Tables give the ionization energy of lanthanum as 5.58 eV. For cerium, the ionization energy is 5.54 eV.